{"formula": "CsCl-type RhAl", "xc": "GGA-PBEsol", "electron-phonon resistivity at 300 K along the direction of highest conductivity [μΩ cm]": 4.41, "electrical resistivity anisotropy ratio (max/min)": 1.00, "line resistivity at 8 nm linewidth and 300 K (square cross-section) [μΩ cm]": 35.2}
{"formula": "ordered Na1.5Li0.5GeO3", "sg": "#1", "xc": "HSE", "calculated lowest direct bandgap [eV]": 5.29}
{"formula": "Ti2PTe2", "sg": "#166", "xc": "r²SCAN", "net magnetic moment μ [Bohr magnetons per atom]": 0.00}
{"formula": "MnFe2PdB2", "sg": "Cmm2", "case": "+3% biaxial strain in the (100) plane, other dimensions held", "xc": "GGA-PBEsol", "calculated energy gap [eV]": 0.00}
{"formula": "HfSSe", "sg": "#156", "case": "two-dimensional crystal, 1 layer", "xc": "PBE+D3(BJ)", "cleavage energy Ecl [J/m2]": 0.41}
{"formula": "fluorite CdF2", "sg": "Fm-3m", "case": "+0.8% biaxial strain in the (001) plane", "xc": "GGA-PBEsol", "lowest optical-branch frequency at the BZ center (negative for an imaginary mode) [1/cm]": 210.0, "average κL at 300 K [W/mK]": 3.426, "κL perpendicular to c at 300 K [W/mK]": 3.411, "directionally averaged lattice thermal conductivity at 300 K without isotope scattering [W/mK]": 3.433, "measured": "unstrained CdF2 (Fm-3m): thermal conductivity = 4.3 W/(m K) (300 K), thermal conductivity = 4.4 W/(m K) (300 K, steady-state longitudinal heat flow)"}
{"formula": "rock-salt HfN", "case": "-3.6% biaxial strain in the (110) plane", "xc": "GGA-PBEsol", "calculated energy gap [eV]": 0.00, "measured": "unstrained HfN (Fm-3m): band gap = 0 eV (a metal, no gap)"}
{"formula": "NaCl-type NaH", "xc": "rSCAN", "CBM effective mass [m_0]": 0.48}
{"formula": "ordered Hf0.5Zr0.5O2", "sg": "#7", "case": "-3% biaxial strain in the (001) plane", "xc": "GGA-PBE", "calculated minimum direct band gap [eV]": 4.132}
{"formula": "KSc2F7", "sg": "Cmmm", "xc": "HSE", "static dielectric constant": 9.2}
{"formula": "NaIr2O6", "sg": "#162", "xc": "GGA-PBEsol", "cell volume per atom [Å3/atom]": 13.0}
{"formula": "Li7Ag", "sg": "#65", "xc": "r²SCAN", "crystal density [g/cm^3]": 1.77, "cohesive energy of the solid [eV per atom]": 1.79, "electronic DOS g(EF) [per eV per atom]": 0.415}
{"formula": "LaBi2O4I", "sg": "P4/mmm", "case": "temperature: 300", "xc": "Boltzmann equation in r2SCAN", "κl,avg (300 K, phonon BTE, r2SCAN) [W/mK]": 4.90}
{"formula": "WSeTe", "sg": "P-6m2", "xc": "MACE-MPA-0+D3(BJ) (machine-learned potential)", "cell volume per atom [Å3/atom]": 22.4}
{"formula": "K4Cl2IBr", "sg": "P2/c", "case": "2 + 2 superlattice", "xc": "GGA-PBE", "cell volume per atom [Å3/atom]": 37.0}
{"formula": "ordered Ta0.5Nb0.5C", "sg": "#187", "xc": "r²SCAN", "density of states N(E) averaged over approximately EF ± 0.2 eV [states/eV per atom]": 0.791, "avg. Fermi velocity vF [10⁵ m/s]": 3.593, "GH [GPa]": 117.7, "polycrystalline Young's modulus (Hill) [GPa]": 311.2, "single-crystal elastic constant C11 [GPa]": 504.7, "single-crystal elastic constant C12 [GPa]": 171.2}
{"formula": "ordered Sc0.5Ga0.5N", "sg": "#156", "xc": "GW (G0W0@PBE)", "calculated energy gap [eV]": 2.91}
{"formula": "TaOsSi", "sg": "#62", "xc": "r²SCAN", "crystal density [g/cm^3]": 14.95, "cohesive energy of the solid [eV per atom]": 7.52, "electronic DOS g(EF) [per eV per atom]": 0.57}
{"formula": "CsSnBr3", "sg": "Cmcm", "xc": "r2SCAN+rVV10 with independent particles and HSE06's gap, at 589 nm", "birefringence at 589 nm (if below the direct band gap)": 0.510, "refractive index n at 589 nm (below the direct band gap)": 2.36}
{"formula": "ordered In0.25Ga0.25Al0.5P", "sg": "#156", "case": "+3% biaxial strain in the (0001) plane", "xc": "DFT-LDA", "lowest optical-branch frequency at the BZ center (negative for an imaginary mode) [1/cm]": 54.20}
{"formula": "Ni(NH3)2Cl2", "sg": "#8", "xc": "HSE06+D3", "calculated lowest direct bandgap [eV]": 4.39, "crystal density [g/cm^3]": 2.29}
{"formula": "zinc-blende CuBr", "xc": "DFT-LDA", "CBM effective mass [m_0]": 0.11, "measured": "electron mass = 0.21 m_e (quoted handbook value)"}
{"formula": "Yb3Ag4", "sg": "#148", "xc": "r²SCAN", "ΔHf [eV per atom]": -0.30}
{"formula": "Sr2NBr", "sg": "#166", "xc": "DFT-LDA", "cell volume per atom [Å3/atom]": 23.0, "measured": "volume = 24.37 Å³/atom (diffraction)"}
{"formula": "BiGeTe", "sg": "P4/nmm", "case": "wavelength: 250, thickness: 10", "xc": "r²SCAN", "minimum ħω_p over polarizations [eV]": 4.28, "second-highest principal plasma energy divided by the highest": 1, "reflectance at 250 nm [%]": 51, "−Re(ε)/Im(ε) at a wavelength of 250 nm": 0.61, "lightness index L*": 88, "a* value": 1}
{"formula": "alpha-Mg", "xc": "r²SCAN", "net magnetic moment μ [Bohr magnetons per atom]": 0.00}
{"formula": "Sc2Ge2O7", "sg": "#92", "xc": "r²SCAN", "crystal density [g/cm^3]": 4.54, "E_compound − E_competing phases [meV per atom]": 26, "cohesive energy of the solid [eV per atom]": 5.99}
{"formula": "α-MoB2", "sg": "P6/mmm", "case": "at 16 GPa", "xc": "r²SCAN", "lowest optical-branch frequency at the BZ center (negative for an imaginary mode) [1/cm]": 318.6}
{"formula": "CdSc2O4", "sg": "#82", "xc": "GGA-PBE", "remark": "doubtful", "direction-averaged hole mass mh (harmonic mean) [m_0]": 3.995}
{"formula": "ordered MgTe0.5Se0.5", "sg": "#8", "xc": "GGA-PBEsol", "cell volume per atom [Å3/atom]": 29.6}
{"formula": "rutile GeO2", "sg": "#136", "case": "-3.6% biaxial strain in the (001) plane, other dimensions held", "xc": "CHGNet 0.3.0 (machine-learned potential)", "remark": "without LO-TO splitting", "ω_max(Γ) [1/cm]": 845, "measured": "unstrained GeO2 (rutile, P42/mnm): highest zone-centre phonon = 870 cm⁻¹ (single crystal, B2g, Raman)"}
{"formula": "Mn2PCl", "sg": "#166", "case": "at 1.5 GPa", "xc": "PBE+U", "largest on-site spin moment [Bohr magnetons]": 4.316}